Computed values

Formula  Space group  Case  Functional  Result  observed
monoclinic Cs2TiSe3  C2/m, no. 12  -  GGA-PBE  atomic volume 40.9 Å³ per atom  -
orthorhombic GeSiO4  Cmmm, no. 65  neutral Ge monovacancy (VGe), 24 atoms per supercell  r²SCAN  calculated max. energy gap near E_F 3.391 eV; calculated energy gap between occupied and unoccupied states 0.000 eV  -
tetragonal Cr4FeGaSi2  I4/mcm, no. 140  -  r²SCAN  formation energy per atom -0.16 eV per atom  -
hexagonal LuBe5  P6/mmm, no. 191  -  PBEsol with the coupling to phonons  Sommerfeld constant γ 5.08 mJ/(mol K²)  -
monoclinic Be2H(NH2)Br2  C2, no. 5  -  HSE  calculated smallest direct gap 6.60 eV  -
tetragonal BaMgMnBi2  P4/nmm, no. 129  -  r2SCAN with spin-orbit coupling, self-consistent  self-consistent r2SCAN magnetocrystalline anisotropy constant K 1.27 MJ/m³; self-consistent r2SCAN magnetic anisotropy energy per magnetic atom 1.240 meV  -
rhombohedral Mg2Fe3CrO8  R-3m, no. 166  -  r2SCAN+U  formation energy per atom -2.21 eV per atom  -
rhombohedral TlSbTe2  R-3m, no. 166  -  GGA-PBEsol  arithmetic mean of the Voigt and Reuss shear moduli 22.10 GPa; VRH Young's modulus 55.20 GPa; elastic tensor component C11 71.94 GPa; elastic tensor component C12 17.07 GPa; elastic tensor component C13 27.33 GPa; elastic tensor component C33 45.86 GPa  -
Nb2TaCN2  P3m1  -  PET-MAD-S 1.6 (machine-learned potential)  frequency of the lowest Γ-point optical mode (negative values denote imaginary frequencies) 120.0 cm-1  -
rock-salt CsI  -  -  HSE  calculated minimum direct energy gap 5.103 eV  CsI (Pm-3m): band gap 6.14 eV (at 9 K, by three-photon spectroscopy, on a single crystal)
AlAs  -  -  PET-OMat-S (machine-learned potential)  lattice thermal conductivity (κ_xx + κ_yy + κ_zz)/3 at 300 K 73.82 W/(m·K); average κ_L at 300 K (isotopically pure) 73.82 W/(m·K)  thermal conductivity 98 W/(m K) (300 K)
InLiO  P4/mmm  +1.6% biaxial strain in the (110) plane, other dimensions held  PET-MAD-S 1.6 (machine-learned potential)  frequency of the lowest Γ-point optical mode (negative values denote imaginary frequencies) 139.3 cm-1  -